r2SCAN run on hexagonal Ti3Ir2Ge3 (space group P-62m), (10-10) slab, 18.3 Å thin film finished: density of electronic states g(E) within roughly 0.2 eV on either side of the Fermi level = 0.720 states/eV per atom
r2SCAN run on hexagonal Al3BC (space group P63/mmc) finished: elastic shear modulus = 141 GPa, Young's modulus = 324 GPa, Poisson ratio (ν) = 0.15, crystallographic density Dx = 2.85 g/cm^3, bulk modulus = 153 GPa, universal elastic anisotropy index = 0.01
r2SCAN run on tetragonal Mo2CrB2 (space group P4/mbm) finished: asymptotic Curie temperature = -117 K
r2SCAN run on monoclinic Rh4Zn5Ge (space group C2/m) finished: mean Bader atomic volume of rhodium = 16.6 Å^3, mean Bader atomic volume of zinc = 11.4 Å^3, mean Bader atomic volume of germanium = 12.8 Å^3
WC run on cubic BaSnO3, Co replacing Sn, site fraction 1/8 finished: net spin magnetisation per cell = 5 Bohr magnetons, maximum local spin moment = 3.008 Bohr magnetons
r2SCAN+rVV10 run on orthorhombic Ba4Sb2SiSe11 (space group Cmc21), (010) slab, outermost layer Se, subsurface Se, from the bulk band edges finished: surface EA = 3.70 eV
rev-vdW-DF2 run on triclinic W2MoSe3STe2 (space group P1), Cm-ordered, unlike-pair fraction 17% finished: configurational energy relative to the ordered Cm structure containing 42% unlike pairs = -6.878 meV atom⁻¹
r2SCAN, under hydrostatic pressure run on trigonal MgIn2C2 (space group P-3m1) finished: bulk modulus B under hydrostatic conditions = 90.5 GPa
r2SCAN run on monoclinic Pd2Ag (space group C2/m) finished: formation energy per atom = -0.02 eV/atom
r2SCAN run on MoP (space group P-6m2) (remark: without LO-TO splitting) finished: highest optical phonon frequency at Γ = 409 cm-1 [lab value: highest zone-centre phonon = 409 cm⁻¹ (single crystal, Raman at room temperature)]
r2SCAN+rVV10 run on triclinic C10H16I2N4S2Zn (space group P-1) finished: formation energy per atom = -0.14 eV/atom
r2SCAN run on tetragonal Hf5TaSi4 (space group P4/m) finished: unscreened intraband plasma energy = 3.73 eV, energy of the lowest-lying plasmon = 18.83 eV, fraction of incident sunlight absorbed by an opaque specimen = 48 %, T_vis of a 10 nm film = 26 %, hyperbolic window width = 0.00 eV, mean interband ε″ (800–2500 nm) = 27
r2SCAN run on orthorhombic Ta14NbRh (space group Cmmm) finished: elastic shear modulus = 64.4 GPa, Young's modulus = 175 GPa, Poisson ratio (ν) = 0.36, crystallographic density Dx = 16 g/cm^3, bulk modulus = 207 GPa, universal elastic anisotropy index = 0.02
r2SCAN+rVV10 run on a-Ti0.74Nb0.2Ta0.06O2.13 (remark: a learned potential made the glass) finished: high-frequency dielectric constant ε∞ = 5.45, ε_static = 33.9
r2SCAN+U run on monoclinic SrPu4O12 (space group C2/m) finished: calculated minimum direct band gap = 0.83 eV, calculated electronic band gap Eg with SOC included = 0.81 eV
GLLB-SC run on GaAl7P2As6 (space group Pm), -2% biaxial strain in the (100) plane finished: hole effective mass (harmonic mean over directions) = 0.307 m_e
r2SCAN+rVV10 run on rhombohedral Bi3Se4 (space group R-3m), W in dilute solid solution (remark: it replaces Se; with a chemical potential of -0.73 eV for the replaced atom) finished: dissolution energy from the elemental solute = 1.67 eV
r2SCAN+U run on tetragonal Sr2CrHfO6 (space group I4/m) finished: effective mass of holes in the a–b plane = 5.8 m_e, hole effective mass along c = 2.8 m_e
r2SCAN+SOC run on tetragonal TmBi2O4Cl (space group P4/mmm), p-type conduction finished: peak τ-scaled power factor σS²/τ at room temperature = 13 ×10¹⁰ W/(m K² s), peak τ-scaled power factor σS²/τ at 600 K = 37 ×10¹⁰ W/(m K² s), peak τ-scaled power factor σS²/τ at 900 K = 54 ×10¹⁰ W/(m K² s)
r2SCAN run on monoclinic PbCm2Si2S8 (space group Cc) finished: mean atomic volume = 23.7 Å³ per atom
r2SCAN+rVV10 run on tetragonal Ca4Bi2Te (space group I-42d) finished: highest lattice vibrational frequency = 215 cm-1, first moment of the normalized phonon density of states = 120 cm-1, Debye temperature from the mean phonon frequency = 229 K, largest phonon band gap = 25 cm-1, zero-point energy = 22.2 meV atom⁻¹, specific isochoric heat capacity cv at T = 298 K = 0.239 kJ/(kg K)
r2SCAN+U+rVV10 run on cubic Rb2MnGeCl6 (space group Fm-3m) finished: formation energy per atom = -1.68 eV/atom
DD-RSH-CAM run on orthorhombic In2GeS4 (space group Pnma), Sn replacing In, 4c site (0.07, 0.25, 0.1) finished: E(+/0) - E_VBM = 1.07 eV, E_CBM - E(+/0) = 0.36 eV, E(0/-) - E_VBM = 1.18 eV, E_CBM - E(0/-) = 0.25 eV
r2SCAN run on La3Pd2PtIn3 (space group P-62m) finished: zz component of the La electric-field-gradient tensor in its principal axis system = 5.70 ×10²¹ V/m², lanthanum electric field gradient (EFG) asymmetry parameter = 0.01, magnitude of the La quadrupole coupling constant = 28.4 MHz, frequency of the uppermost La NQR line = 6.09 MHz, zz component of the Pd electric-field-gradient tensor in its principal axis system = 16.1 ×10²¹ V/m², palladium electric field gradient (EFG) asymmetry parameter = 0.00